DFT results

## CuPdS2 [P42/mmc]
DFT (r2SCAN) results
magnetic moment per atom: 0.00 μB/atom

## strontium magnesium sulfide Sr2MgS3 [P6_3/mmc, hexagonal]
r2SCAN+rVV10 results
magnetic moment per atom: 0.00 μB/atom

## EuAgAs [P63/mmc]
DFT (r2SCAN) results
magnetic moment per atom: 2.33 μB/atom
lab value: saturation moment per atom = 2.25 μB (single crystal, in a saturating field, along c, 2 K, dc magnetization at 9 T)

## As2S3 [Pnma, orthorhombic]
HSE06+D3 results
magnetic moment per atom: 0.00 μB/atom

## VPd14Al [P4/mmm]
DFT (r2SCAN) results
magnetic moment per atom: 0.06 μB/atom

## intermetallic MoMnCo4 [F-43m, cubic]
DFT (r2SCAN) results
magnetic moment per atom: 1.55 μB/atom

## actinium copper nickel oxide Ac2CuNiO6 [Fm-3m, cubic]
r2SCAN+U results
magnetic moment per atom: 0.10 μB/atom

## CuSb2Xe2F16 [P2_1/c, monoclinic]
r2SCAN+rVV10 results
magnetic moment per atom: 0.05 μB/atom